The electron affinity of the hydrogen atom is 73 kJ/mol. Helium has no positive electron affinity: its atomic anion is unbound. Lithium has an electron affinity of 60 kJ/mol. Beryllium has no positive electron affinity: its atomic anion is unbound.